First-principles data

Crystal  Space group  Case  Theory  Remark  Result  measured
KSi$_{2}$P$_{3}$  C2/c  (11-1) surface plane, terminated by 2 P, with Si and 2 P beneath  DFT (r2SCAN)  -  surface energy 0.7 J/m²  -
YIr contact on aluminum nitride (0001)  -  -  DFT (r2SCAN)  -  interface energy 1.46 J/m²  -
A-type lanthanum sesquioxide  -  substitutional Si on the La site neighboring a La vacancy (Si$_{La}$–V$_{La}$)  hybrid DFT (HSE06)  the host may rearrange around Si_La–v_La(+1); Si_La–v_La can rearrange into a lower defect; the host may rearrange around v_La(0)  binding energy (positive if they attract) (Si_La(+1) + v_La(0) → Si_La–v_La(+1)) 0.65 eV  -
Al$_{2}$Te$_{3}$ (dialuminum tritelluride)  Cc  -  r²SCAN with spin–orbit coupling  -  r2SCAN gap with the coupling 1.62 eV  Al2Te3 (phase not stated): band gap = 2.5 eV
Ti6Bi2As  P-62m  (0001) surface, ending in Ti3As over Ti3Bi2 and, on the other side, ending in Ti3Bi2 over Ti3As  DFT (r2SCAN)  -  mean surface energy 1.57 J/m²; mean tensile surface stress averaged over directions 0.5 N/m  -
Zn2TiO4  P4322  O vacancy, site 8d at 0.02 0.26 0.25  r²SCAN with HSE06 band edges  further charges may be stable  emission width at 300 K (hole capture at charge 0) 0.67 eV  -
a-NbLaO$_{x}$ (Nb:La = 81:19)  -  -  r²SCAN with HSE06's shift  a learned potential made the glass  calculated Tauc gap 4.35 eV  -
ThTi2O6  C2/c  -  DFT (r2SCAN)  -  energy above hull 2 meV/atom; cohesive energy 7.21 eV/atom; density 6.43 g/cm³; formation energy with spin-orbit coupling -3.614 eV/atom  density = 6.462 g/cm³ (α, synthetic, flux method, X-ray diffraction); ThTi2O6 (C2/m): formation enthalpy = -3097 kJ/mol (298 K, oxide melt drop solution calorimetry)
ScTi$_{2}$Se$_{4}$  C2/m  -  DFT (r2SCAN)  -  quadrupole coupling size (Ti) 12.1 MHz; highest NQR line (Ti) 2.51 MHz  -
MnFe$_{5}$Co$_{6}$  Immm  -  DFT (r2SCAN)  -  mean Bader basin volume (Mn) 10.7 Å³; mean Bader basin volume (Fe) 11.0 Å³; mean Bader basin volume (Co) 12.1 Å³  -
ZB gallium monoarsenide  -  substitutional Au on the Ga site (Au$_{Ga}$)  r²SCAN with HSE06 band edges  -  zero phonon line (electron capture at charge 0) 0.90 eV; relaxation energy (electron capture at charge 0) 0.17 eV; mean phonon energy (electron capture at charge 0) 22 meV; lower bound on the Huang Rhys factor (electron capture at charge 0) 7.6; classical barrier to nonradiative capture (electron capture at charge 0) 0.79 eV; emission peak if radiative (electron capture at charge 0) 0.73 eV  -
K2MgSiSe4  I-42m  -  r²SCAN+rVV10  -  volume 26 Å³ per atom  -
LaOS(201) (Cmce) covered by sodium oxide (110) (Fm-3m)  -  -  r²SCAN+rVV10  -  work of separation 0.99 J/m²; shortest distance across 2.20 Å; interface dipole -0.61 eV  -
Sc5GeSe5  C2/m  (101) surface  DFT (r2SCAN)  -  surface energy 0.6 J/m²  -
Fe$_{2}$Nb$_{2}$O$_{7}$  C2/m  (010) surface plane, 8.1 Å film  DFT (PBEsol)  -  surface electron affinity 4.7 eV  -
olivine-type Mg$_{2}$SiS$_{4}$  -  at 600 K  DFT (r2SCAN)  -  lattice thermal conductivity 2.5 W/(m K); isotopically pure lattice thermal conductivity 2.5 W/(m K); lattice thermal conductivity in 100 nm grains 2.1 W/(m K); lattice thermal diffusivity 1.2 mm²/s; isochoric heat capacity 1.99 MJ/(m³ K); heat capacity weighted anharmonic linewidth percent of frequency 3.5  -
HfNi$_{4}$As$_{2}$  P4$_{2}$/mnm  -  DFT (r2SCAN)  -  unscreened plasma energy of free electrons 3.39 eV; least unscreened plasma energy over polarisations 3.08 eV; sunlight absorbed by an opaque piece 45 %; daylight through a 10 nm film 32 %; mean interband ε2 from 800 to 2500 nm 39  -
Bi3SCl7  P3m1  -  r²SCAN+rVV10  -  formation energy -1.1 eV per atom  -
SrAgGa$_{3}$  I4mm  -  DFT (r2SCAN)  -  volume 21 Å³ per atom  -
alphaII-oxovanadium(V) phosphate  -  at 600 K  r²SCAN+rVV10  -  frequency below which heat is carried (50%) 82 cm-1; frequency below which heat is carried (90%) 396 cm-1  -
Ag13Au3  Amm2  -  DFT (r2SCAN)  -  formation energy 0.0 eV per atom  -
C$_{6}$H$_{22}$N$_{4}$O$_{16}$P$_{4}$Zn$_{4}$  P-1  -  DFT (r2SCAN)  -  r2SCAN gap without the coupling 5.02 eV  -
NbPd4  I4/m  -  DFT (r2SCAN)  -  bulk modulus 205 GPa  -
Ba2NiSbN  P4/mmm  -  r²SCAN+rVV10  -  absorption of a small sphere in water (400 to 700 nm) 19 μm²/μm³; absorption of a small sphere in water (700 to 1350 nm) 3.9 μm²/μm³  -
ZrCoPt$_{2}$  P4/mmm  -  DFT (r2SCAN)  -  mean Bader charge (Zr) 1.83 e; mean Bader charge (Co) 0.12 e; mean Bader charge (Pt) -0.98 e  -
LiNp$_{2}$I$_{8}$  P-1  -  r²SCAN+rVV10  -  nearest neighbours (Li–I) 2.82 Å; nearest neighbours (Np–I) 2.94 Å  -
Mg2ZnTeO6  R3  at 300 K  DFT (r2SCAN)  -  frequency below which heat is carried (50%) 64 cm-1; frequency below which heat is carried (90%) 135 cm-1  -
Sc2Zr  C2/m  -  DFT (r2SCAN)  -  nearest neighbours (Zr–Zr) 3.10 Å; nearest neighbours (Sc–Sc) 3.14 Å; nearest neighbours (Sc–Zr) 3.17 Å  -
barium sulfide (100) (Fm-3m) covered by aluminum phosphide (110) (F-43m)  -  -  r²SCAN+rVV10  -  work of separation 0.474 J/m²; shortest distance across 2.34 Å; interface dipole 1.93 eV  -
Ni$_{7}$InP$_{2}$  I4/mmm  -  DFT (r2SCAN)  -  field gradient Vzz (In) -1.18 ×10²¹ V/m²; field gradient's asymmetry (In) 0.00; quadrupole coupling size (In) 22.0 MHz; highest NQR line (In) 3.67 MHz; field gradient Vzz (P) 0.79 ×10²¹ V/m²; field gradient's asymmetry (P) 0.00  -
AgMg(110) coating on nickel disilicide (111) (fluorite type)  -  -  r²SCAN+rVV10  -  work of separation 2.01 J/m²; work of adhesion (at most twice the metal's surface energy) 2.01 J/m²; contact angle 33 degrees; spacing 2.15 Å  -
Nb2MoPt  P4/mmm  -  PBEsol+DMFT  -  calculated band gap 0.0 eV  -